First-principles data

hybrid DFT (HSE06) gives FeV3Ti2 in No. 166 a bulk modulus of 195 GPa.
DFT (r2SCAN) predicts that anti-bixbyite Ca3N2 has a bulk modulus of 73 GPa.
DFT-PBE gives bcc V a bulk modulus of 184 GPa. Experimentally, it has a bulk modulus of 161.9 GPa (isothermal).
PET-OMAD-S (machine-learned potential) predicts that Na2Sb2STe2Se in P1 has a bulk modulus of 21 GPa.
DFT (r2SCAN) predicts that Ga2Sc5As in No. 38 has a bulk modulus of 83 GPa.
DFT (r2SCAN) predicts that La2TiPd3Sb4 in P-4m2 has a bulk modulus of 94 GPa.
DFT (r2SCAN) gives Bi2Mo3O10(TeO3)2 in C2/c a bulk modulus of 51 GPa.
r2SCANh, Reuss's bound, as under hydrostatic pressure gives nichromite (Cr2NiO4) a bulk modulus of 189 GPa. In experiments on Cr2NiO4 (I41/amd), the bulk modulus is 183 GPa (powder, 300 K, synchrotron XRD in helium-loaded diamond-anvil cell).
PET-OMat-S (machine-learned potential) predicts that Ta3Ru4Zn in R-3m has a bulk modulus of 233 GPa.
r2SCAN+rVV10 gives C4H6CdN8S2 in No. 14 a bulk modulus of 24 GPa.
DFT (r2SCAN) predicts that Ca3Ge5 in No. 189 has a bulk modulus of 46 GPa.
r2SCAN+rVV10 gives Tb4SiBr6 in Pbam a bulk modulus of 21 GPa.
DFT (r2SCAN) gives NiCoU in No. 74 a bulk modulus of 146 GPa.
DFT (r2SCAN) gives Co5Pt2 in C2/m a bulk modulus of 218 GPa.
DFT (r2SCAN) predicts that GaTc3Tb2 in No. 194 has a bulk modulus of 150 GPa.
r2SCAN+rVV10 gives C9H14Br5Cu2N in No. 2 a bulk modulus of 13 GPa.